Measurements on AuAg3Se2 (I4132) find a volume of 20.52 Å³/atom (diffraction). When AuAg3Se2 in R-3c is calculated with MS-B86bl, the volume is 21.8 Å³/atom.
We ran r2SCAN+U on CrCuK2F6 in Fm-3m and found that its volume is 13.6 Å³/atom.
When Si_B in K3B6O10Br in R3m (Wyckoff position 9b at (0.25, 0.75, 0.34), most favourable chemical potential limit for the defect) is calculated with r2SCAN with HSE06 band edges, the formation energy with Fermi level at valence band top (charge +1) is -2.34 eV, the formation energy with Fermi level at valence band top (charge 0) is 2.82 eV and the formation energy with Fermi level at valence band top (charge -1) is 7.69 eV.
When barringerite (Fe2P) is calculated with DFT-r2SCAN, the resistivity times mean free path along worst axis is 28.6 ×10⁻¹⁶ Ω m² and the spin polarisation of current is 29 %.
We ran PBEsol with spin–orbit coupling on Tl2Li5 in R-3m and found that its electron phonon coupling lambda is 0.55, its three lowest branches share of lambda is 39 %, its superconducting temperature is 0.94 K, its superconducting temperature anisotropic is 0.98 K, its superconducting temperature by McMillan's formula is 1.3 K and its superconducting temperature by Allen and Dynes formula is 1.3 K.
When unstrained GaCuS2 (I-42d) is measured, the volume is 18.75 Å³/atom (diffraction). We ran PET-MAD-S 1.6 (machine-learned potential) on chalcopyrite GaCuS2 in I-42d ((001)-plane biaxial strain: -0.75%) and found that its volume is 18.5 Å³/atom.
When orthorhombic GaAgS2 is calculated with DFT-r2SCAN, the net magnetic moment is 0.00 μB/atom.
When double perovskite AgCs2AsCl6 (using the Cs2AgSbCl6 cell parameters) is calculated with M05-2X, the calculated smallest direct gap is 5.656 eV.
We ran DFT-r2SCAN on CuCa2TeO6 in P21/c and found that its sizes of spin moments (with spin-orbit coupling, Cu) is 0.68 μB.
When a (11-21) slab of Cu6LaCa2 in P6/mmm (top layer 3 Cu, then Ca2La) is calculated with DFT-r2SCAN, the surface energy is 0.89 J/m2.
When electrons in LiBeSb in P63mc is calculated with r2SCAN with spin–orbit coupling (remark: The undoped crystal's own electrons and holes change the coefficient by 10 μV/K or more up to 10¹⁸ per cm³ at 900 K, and the second set's often at heavier doping and lower temperature too. Those values hang on the gap, and on giving electrons and holes the same relaxation time. r2SCAN usually makes a gap too narrow. HSE06 gives these bands a gap of 1.12 eV), the highest power factor over relaxation time (300 K) is 25 ×10¹⁰ W/(m K² s), the highest power factor over relaxation time (600 K) is 89 ×10¹⁰ W/(m K² s) and the highest power factor over relaxation time (900 K) is 170 ×10¹⁰ W/(m K² s).
We ran DFT-PBEsol on a (10-10) slab of AlPd6La2 in P-3m1 (9.9 Å thick layer) and found that its calculated band gap is 0.00 eV.